DFT results

Formula; Space group; System; experiment; Method; Remark; Result
monoclinic potassium tetrafluoropalladate(II) (K2PdF4); C2/m, #12; -; -; r2SCAN meta-GGA; -; calculated Kane parameter Ep for the transition across the lowest direct bandgap 0.00 eV
trigonal trimagnesium diantimonide (Mg3Sb2); P-3m1, #164; at a pressure of 1 GPa; -; HSE06@PBE; -; calculated direct gap Eg,dir 1.753 eV
KCaCo2N2; P-4m2; -; -; r2SCAN meta-GGA; -; net magnetization 0.00 μB per atom
hexagonal tungsten(III) fluoride (WF3); P63/mcm, #193; spin-restricted; -; r2SCAN+rVV10; -; "crystallographic density Dx 7.72 g cm⁻³; cohesive energy Ec 4.60 eV per atom; D(EF) 0.338 per eV per atom"
orthorhombic SrHgSiS4; Ama2, #40; -; -; HSE06 hybrid DFT; -; calculated Eg 2.94 eV
La2ScInO6; P4/mmm; -; -; rSCAN; -; calculated direct gap Eg,dir 2.637 eV
hexagonal YPt2Al; P63/mmc, #194; compare: mixture; -; DFT (PBEsol); -; "volume calculated with the PBEsol functional 18.24 Å^3/atom; PBEsol formation energy -1.166 eV per atom"
tetragonal lanthanum oxytelluride (La2O2Te); I4/mmm, #139; under biaxial strain of +1.5% in the (001) plane; -; DFT (PBEsol); -; "lowest zone-centre optic mode frequency (negative when imaginary) 70.36 cm⁻¹; mean phonon thermal conductivity κph at a temperature of 300 K 6.705 W/m·K; lattice contribution to the thermal conductivity normal to the c axis at 300 K 8.139 W/m·K; c-axis κ_lat at 300 K 3.837 W/m·K; average κL at 300 K (isotopically pure) 6.866 W/m·K"
GaP, doped with 10^17.5 cm⁻³ C and 10^17.3 cm⁻³ S, grown at 1000 °C with anion share 0; -; -; -; r2SCAN; -; "EA − EV 0.0392 eV; log10 of the solubility limit in cm⁻³ 16.99; dopant supersaturation 0.142 eV"
orthorhombic arsenic sulfoiodide (AsSI); Pna21, #33; -; -; r2SCAN+rVV10; -; ΔEf -0.20 eV per atom
tetragonal ordered BaZr0.5Hf0.5O3; P4/mmm, #123; initially P4mm; -; DFT (PBE); -; calculated direct gap Eg,dir 3.370 eV
rhombohedral Fe3ZnC; R-3m, #166; -; -; r2SCAN meta-GGA; -; "largest local moment 2.42 μ_B; saturation magnetic polarisation Js 0.00 T; absolute spin polarisation at the Fermi level 0.0 %; min(E_non-FM) − EFM -96.4 meV per magnetic atom"
zircon-type lutetium vanadate; I41/amd, #141; at a pressure of 3 GPa; "LuVO4 (I41/amd) at ambient pressure: a = 7.025, c = 6.235 Å (powder); LuVO4 (zircon-type, I41/amd): density 6.266 g/cm³ (single crystal, 296 K, X-ray density, single-crystal X-ray diffraction)"; DFT (PBEsol); -; "unit-cell edge length a 6.966 Å; lattice constant c 6.158 Å; crystallographic density Dx 6.444 g cm⁻³; mean nearest-neighbour (NN) spacing 1.790 Å; shortest V–neighbor distance in the first coordination shell 1.704 Å; maximum first-shell bond length around vanadium 1.704 Å"
tetragonal LiSbS2; P41212, #92; -; -; r2SCAN+rVV10; -; "electron DOS mass 0.92 m_e; electron effective mass in the lightest direction 0.26 m_e; heaviest principal electron mass 2.29 m_e; interband spacing to the next-higher band at the electron band edge 0.00 eV; valence-band DOS effective mass 0.52 m_e; minimum eigenvalue of the hole effective-mass tensor 0.12 m_e"
B2 IrAl; Pm-3m, #221; at a pressure of 8 GPa; -; r2SCAN meta-GGA; doubtful; electronic DOS in a window of about ±0.2 eV centered on the Fermi energy 0.190 states/eV per atom
monoclinic ThI3F; C2/m, #12; -; -; rev-vdW-DF2; -; crystallographic density Dx 5.90 g cm⁻³
cubic Sr3PbF8; Pm-3m, #221; -; -; DFT (PBEsol); -; ΔEf -3.57 eV per atom
orthorhombic Li3YF6; Pmn21, #31; -; -; r2SCAN meta-GGA; -; ΔEf -3.64 eV per atom
monoclinic PdTeBr; P21/m, #11; -; -; HSE06 hybrid DFT; -; calculated Eg 0.00 eV
LaAlGe; I41md; +3.6% biaxial strain in the (001) plane; unstrained LaAlGe (body-centred tetragonal, LaPtSi type, I41md): resistivity 68 μΩ cm (single crystal, 300 K); DFT (PBEsol); doubtful; electrical resistivity at 300 K 51.2 micro-ohm cm
trigonal CaGaGeH; P3m1, #156; under biaxial strain of +1% in the (0001) plane; -; DFT (PBE); -; lowest zone-centre optic mode frequency (negative when imaginary) 130.7 cm⁻¹
orthorhombic LiBiTe2; Fdd2, #43; -; -; HSE06 hybrid DFT; -; calculated Eg 0.93 eV
Cd2O(OH)2; P-3m1; -; -; DD-RSH-CAM with spin-orbit coupling; -; calculated excess of the smallest direct bandgap over the fundamental bandgap at the DD-RSH-CAM level 0.00 eV
tetragonal Ca2ZnMoN4; I-4, #82; -; -; r2SCAN with independent particles and HSE06's gap, where absorption reaches 1 per μm; by direct transitions alone, 0.33 eV above the indirect gap; threshold energy hν for an absorption coefficient of 1 per micron 3.79 eV